DFT results

compound, symmetry, case, method, remark, result, measured
ordered InP0.5As0.5, R3m, +1% (0001) biaxial strain, MS1, -, energy difference ΔE with respect to the unstrained lattice 1.976 meV/atom; mean in-plane normal stress in the tension-positive convention 1.201 GPa, -
MnP-type platinum monogermanide, -, -, r²SCAN, -, cell volume per atom 16 Å3/atom, volume 16.08 Å³/atom (diffraction)
In2Mg3Sc4, P-3m1, -, r²SCAN, "metallic, and in good metals electrons carry most of the heat", B/G ratio 1.49; longitudinal sound velocity v_L 5.40 km/s; transverse elastic wave velocity v_t 3.21 km/s; Debye-averaged speed of sound 3.56 km/s; θ_D 373 K; theoretical minimum κ_L 0.82 W m-1 K-1, -
trigonal BaMg2Sb2(0001)/cubic BaSnO3(100) interface, -, -, r2SCAN+rVV10, -, W_sep 1.96 J m-2; d_min (film–substrate) 2.02 angstrom; interface dipole barrier 0.240 eV, -
As on the shared Ge/Si sublattice at the interface of CoSi2(001) with Si0.5Ge0.5(001), -, areal density 1.62 × 10¹⁴ cm⁻², HSE, a nearly equal site gives another shift; an idealized interface; the same calculation in r2SCAN failed its lab check, "Δφ_Bn, doped minus clean interface -0.30 eV", -
NiLaCa2, P4mm, -, HSE, doubtful: it includes the strain energy of another functional's geometry, formation energy per atom 0.0 eV per atom, -
Tm2PbS4, Pnma, -, r²SCAN, -, mean on-site interatomic force constant (IFC) for Pb 39 N/m; mean on-site interatomic force constant (IFC) for Tm 136 N/m; mean on-site interatomic force constant (IFC) for S 101 N/m, -
rhombohedral NiS(10-11)/orthorhombic Si2N2O(010) interface, -, -, r2SCAN+rVV10, -, d_min (film–substrate) 1.91 angstrom; interface dipole barrier -0.545 eV, -
Mg2Rh5AuB2, P4/mbm, -, r²SCAN, -, abs(C_Q) for B 0.601 MHz; highest NQR transition frequency for B 0.308 MHz, -
Y3Sc2Al3O12 (yttrium scandium aluminum garnet), Ia-3d, -, r²SCAN, -, highest lattice vibrational frequency 834 cm⁻¹; average phonon wavenumber 404 cm⁻¹; Debye characteristic temperature from the first moment of the phonon spectrum 776 K; widest gap in the phonon density of states 50 cm⁻¹; zero-point energy 75.2 meV/atom; specific heat capacity at constant volume c_V (T = 298 K) 0.573 J/(g K), -
C4H14F2N2O10P2U2(10-2) slab, P-1, "outermost layer OF, subsurface 2 H, from the bulk band edges", HSE, -, surface ionization energy 8.0 eV, -
C15H26O3S, P1, -, r2SCAN+rVV10, -, hull distance 114 meV/atom; cohesive energy of the solid 4.42 eV per atom; crystal density 1.34 g cm⁻³, -